Simulation summary

DFT-r2SCAN predicts that LaMoN<sub>3</sub> (Pmc2<sub>1</sub>, orthorhombic) (uniaxial [010] strain of -1.6%) has an average volume per atom of 13.2 Å³ per atom. r2SCAN+rVV10 gives RuSb2Te (Immm) an average volume per atom of 25.2 Å³ per atom. DFT-r2SCAN gives Sr2Au2Sn (C2/c) an average volume per atom of 27.2 Å³ per atom. DFT-r2SCAN gives RbKCaF$_4$ (I4mm) an average volume per atom of 19.0 Å³ per atom. r2SCAN+rVV10 gives Al<sub>3</sub>Ga<sub>2</sub>NaRu<sub>4</sub> (P4/mmm, tetragonal) an average volume per atom of 14.6 Å³ per atom. r2SCAN+rVV10 gives Gd<sub>4</sub>Se<sub>3</sub>Sn (I4/mmm, tetragonal) an average volume per atom of 26.0 Å³ per atom. MACE-MPA-0 (machine-learned potential) predicts that Al<sub>2</sub>RhRu (Fm-3m, cubic) has an average volume per atom of 13.5 Å³ per atom. DFT-PBEsol gives Cd<sub>8</sub>Cu<sub>3</sub>Ir (Pm-3m, cubic) an average volume per atom of 19.8 Å³ per atom. DFT-r2SCAN predicts that CuLaSn<sub>2</sub> (Cmcm, orthorhombic) has an average volume per atom of 24.5 Å³ per atom. OFR2 gives ZrV4W (F-43m) an average volume per atom of 15.0 Å³ per atom. rev-vdW-DF2 gives CdI2-type S<sub>2</sub>Si (uniaxial [11-20] strain of -0.5%) an average volume per atom of 18.1 Å³ per atom. As measured, unstrained S2Si (I-42d) has a volume of 21.34 Å³/atom (diffraction). DFT-PBEsol gives BaCu<sub>3</sub>O<sub>5</sub>Sr (Pm, monoclinic) an average volume per atom of 13.9 Å³ per atom. DFT-r2SCAN predicts that Ag<sub>7</sub>Ba<sub>2</sub>Zn (P-4m2, tetragonal) has an average volume per atom of 24.7 Å³ per atom. DFT-PBEsol gives BaSrSn2N4 (I-4) (1 + 1 superlattice) an average volume per atom of 17.5 Å³ per atom. r2SCAN+rVV10 gives FrLaSe<sub>3</sub>Zn (Cmcm, orthorhombic) an average volume per atom of 33.0 Å³ per atom. DFT-r2SCAN gives CrNi<sub>4</sub>Zr (F-43m, cubic) an average volume per atom of 12.8 Å³ per atom.